DFT results

crystal  space group  system  functional  remark  result  expt.
BaHgSe2  Pmc21  Cl substituting for Se (site 4 of 4), 1 in 16  DFT-r2SCAN  -  lattice constant a 4.404 Å; lattice constant b 15.03 Å; lattice constant c 7.679 Å; mean distance from the doped site to its nearest neighbour 3.128 Å; change in volume per atom -0.127 %  -
Zr-In compound ZrIn$_2$  Pnma  -  DFT-r2SCAN  -  electrons per atom (filled shells, Zr 4d) 3.2; band centre from the Fermi level (filled shells, Zr 4d) -1.59 eV; electrons per atom (filled shells, In 5s) 1.1; band centre from the Fermi level (filled shells, In 5s) -5.73 eV; electrons per atom (filled shells, In 5p) 2.1; band centre from the Fermi level (filled shells, In 5p) -3.04 eV  -
palladium iodate (Pd(IO$_3$)$_2$)  Pbca  point defect Pd$_\text{i}$, in equilibrium with the host's decomposition products  r²SCAN+rVV10 with HSE06 band edges  -  formation energy with Fermi level in mid gap 2.73 eV  -
barium manganese bromide (Ba$_2$MnBr$_6$)  P2$_1$/c  -  r²SCAN+U+rVV10  -  mean Bader basin volume (Ba) 26.8 Å³; mean Bader basin volume (Mn) 12.2 Å³; mean Bader basin volume (Br) 37.1 Å³  -
La-Co compound La$_2$Co$_3$  Fdd2  -  DFT-r2SCAN  -  states at the Fermi level 0.46 per eV per atom  -
Mn5OF11  P1  -  DFT-HSE06  -  sizes of the largest moments within atomic spheres (Mn) 4.11 μB; sizes of the largest moments within atomic spheres (F) 0.11 μB  -
francium potassium niobium oxide (FrK$_2$NbO$_4$)  I$\bar{4}$2m  shear strain of +4.5% between the [110] and [001] directions  DFT-r2SCAN  -  hole mass (harmonic mean over directions) 2.946 m_e; energy relative to the unstrained cell 1.500 meV/atom; shear stress 0.525 GPa  -
Tl3MoCl7  Cm  -  r²SCAN+U+rVV10  -  distance to the next valence band of its spin 0.08 eV  -
strontium copper aluminum silicide (Sr$_2$Cu$_4$AlSi)  P$\bar{3}$m1  -  DFT-r2SCAN  -  formation energy -0.28 eV/atom  -
rubidium dysprosium molybdenum oxide (RbDyMo$_2$O$_8$)  P$\bar{3}$m1  -  DFT-r2SCAN  4f levels left out  energy above hull 33 meV/atom; density 3.96 g/cm³  -
magnesium titanium tantalum nitride (Mg$_3$TiTa$_3$N$_8$)  R$\bar{3}$m  -  DFT-r2SCAN  -  states at Fermi level with spin-orbit coupling 0.17 per eV per atom; cohesive energy with spin-orbit coupling 6.01 eV/atom  -
potassium thallium iron chloride (KTlFe$_2$Cl$_8$)  C2/m  -  r²SCAN+U+rVV10  -  distance to the next valence band of its spin 0.00 eV  -
AcV3O9  C2221  -  DFT-r2SCAN  -  energy above hull 14 meV/atom; cohesive energy 6.16 eV/atom; density 3.91 g/cm³; formation energy with spin-orbit coupling -2.838 eV/atom  -
Ba-Pt-Cu compound Ba$_4$Pt$_3$Cu  Pmm2  -  DFT-r2SCAN  -  interband ε2 (3 eV) 12; interband ε2 (5 eV) 5.0  -
strontium hafnate (SrHfO$_3$)  Pnma  point defect N$_\text{O}$, Wyckoff position 8d at (0.22, 0.54, 0.72)  r²SCAN with HSE06 band edges  further charges may be stable  transition level above valence band (+3/+2) 1.12 eV; transition level below conduction band (+3/+2) 4.74 eV; transition level above valence band (+2/0) 1.71 eV; transition level below conduction band (+2/0) 4.15 eV; transition level above valence band (0/-1) 2.23 eV; transition level below conduction band (0/-1) 3.63 eV  -
strontium tin oxide (Sr$_6$SnO$_8$)  Fm$\bar{3}$m  electron carriers  r²SCAN + SOC  -  Seebeck coefficient at 900 K (doping 1e+18 per cm³) -520 μV/K; Seebeck coefficient at 900 K (doping 1e+19 per cm³) -324 μV/K; Seebeck coefficient at 900 K (doping 1e+20 per cm³) -145 μV/K  -
CsBrCl2  P63/mmc  +3% biaxial strain in the (0001) plane  DFT-PBEsol  -  volume 50.3 Å³/atom  -
Ta-Mo compound Ta$_2$Mo$_9$  C2/m  -  DFT-r2SCAN  -  reflectance (450 nm) 58 %; reflectance (550 nm) 58 %; reflectance (633 nm) 61 %; reflectance (650 nm) 61 %  -
Ti-Nb-Ir compound TiNb$_3$Ir$_4$  P4/mmm  -  DFT-r2SCAN  -  absorption of a small sphere in water (400 to 700 nm) 7.8 μm²/μm³; absorption of a small sphere in water (700 to 1350 nm) 5.6 μm²/μm³  -
Nb-Ni-Cu-In compound NbNiCuIn  F$\bar{4}$3m  -  DFT (LDA)  -  volume 14.2 Å³/atom  -
rhenium boride (Re$_7$B$_3$)  P6$_3$mc  -  DFT-r2SCAN  metallic, and in good metals electrons carry most of the heat  bulk over shear modulus 2.51; longitudinal sound speed 5.65 km/s; transverse sound speed 2.88 km/s; mean sound speed 3.23 km/s; Debye temperature 421 K; minimum lattice thermal conductivity 1.2 W/(m K)  Debye temperature = 359 K (hexagonal non-centrosymmetric P63mc, calorimetric, low-temperature specific heat)
glassy Si$_{19.5}$B$_{8.6}$Na$_7$Al$_{3.9}$O$_{61.1}$  -  -  r²SCAN+rVV10  a learned potential made the glass  electronic dielectric constant 2.18; static dielectric constant 4.96  -
potassium yttrium beryllium fluoride (KYBeF$_6$)  P2$_1$/m  calculated at 300 K  DFT-r2SCAN  -  median speed (heat carriers) 2.1 km/s  -
Ba$_5$As$_3$Br  P6$_3$/mcm  -  r²SCAN+rVV10  -  volume 34.5 Å³/atom  -
copper antimony disulfide (CuSbS$_2$)  R3m  -  mBJ  -  electron effective mass 0.83 m_e  -
magnesium niobium oxide (MgNb$_2$O$_4$)  Pbcn  -  DFT-r2SCAN  -  shear modulus 110 GPa; Young's modulus 272 GPa  -
americium zirconium oxide (AmZrO$_3$)  Pnma  -  DFT-r2SCAN  -  electrons per atom (filled shells, Am 6d) 1.0; band centre from the valence band top (filled shells, Am 6d) -5.81 eV; electrons per atom (filled shells, Am 5f) 6.8; band centre from the valence band top (filled shells, Am 5f) -0.23 eV; electrons per atom (filled shells, Zr 4d) 1.8; band centre from the valence band top (filled shells, Zr 4d) -6.34 eV  -
silver hexathiohypodiphosphate (Ag$_2$PS$_3$)  P2$_1$2$_1$2$_1$  -  DFT-r2SCAN  -  hydrostatic bulk modulus 33.7 GPa  -
Fe-Rh-Pd compound Fe$_2$RhPd  P4/mmm  -  DFT-r2SCAN  -  magnetic moment 1.98 μB/atom  -
CaSb$_2$O$_4$  C2/m  -  r²SCAN+rVV10  -  theoretical least direct gap slope with log volume 1.56 eV; hydrostatic bulk modulus 28.1 GPa  -
γ-TiAl  P4/mmm  Zr substituting for Al, 1 in 16  DFT-HSE06  -  density of states within about 0.4 eV of the Fermi level 0.631 states/eV per atom  -
lanthanum osmium germanide (LaOsGe$_3$)  I4mm  -  PBEsol + SOC  -  electron phonon coupling lambda 0.37; three lowest branches share of lambda 25 %; superconducting temperature 0.13 K; superconducting temperature anisotropic 0.15 K; superconducting temperature by McMillan's formula 0.15 K; superconducting temperature by Allen and Dynes formula 0.15 K  -